crystal & space group & method & remark & formation energy from the elements [eV per atom] & observed \\
\hline
monoclinic Ba₂MoO₅ & P2₁/c, #14 & r2SCAN meta-GGA & - & -2.75 & - \\
antiperovskite BPbSc₃ & - & DFT-LDA & - & -0.58 & - \\
WC-type MoP & - & DFT (PBEsol) & - & -0.77 & - \\
NbS2I2 & C2/m & r²SCAN+D4 & - & -0.78 & - \\
cubic K₃SbSe₄ & I4̄3m, #217 & r²SCAN+rVV10 & - & -1.02 & - \\
tetragonal Fe₂HfO₄ & I4₁/a, #88 & r2SCAN meta-GGA & - & -2.27 & - \\
rhombohedral Cs₂S₅Si₂ & R3, #146 & r²SCAN+rVV10 & - & -1.16 & - \\
trigonal Ac₇B₂N₉ & P3, #143 & r2SCAN meta-GGA & - & -1.36 & - \\
trigonal BaMg₂P₂ & P3̄m1, #164 & SCAN & doubtful: it includes the strain energy of another functional's geometry & -1.12 & - \\
monoclinic Cl₃MoTl & P2₁/m, #11 & r²SCAN+U+rVV10 & - & -1.03 & - \\
orthorhombic Ga₃Ir₄Ru₂V₃ & Imm2, #44 & r2SCAN meta-GGA & - & -0.50 & - \\
orthorhombic AgPdSr₂ & Amm2, #38 & r2SCAN meta-GGA & - & -0.46 & - \\
thorutite (O₆ThTi₂) & - & r²SCAN+D4 & - & -3.66 & formation enthalpy = -3097 kJ/mol (298 K, oxide melt drop solution calorimetry) \\
Ca4NiO5 & R-3m & r²SCAN+U & - & -2.83 & - \\
hexagonal AlHfPt₂ & P6₃/mmc, #194 & r2SCAN meta-GGA & - & -0.93 & - \\
monoclinic LiNa₃O₆Sn₂ & C2/m, #12 & r²SCANh & - & -1.96 & - \\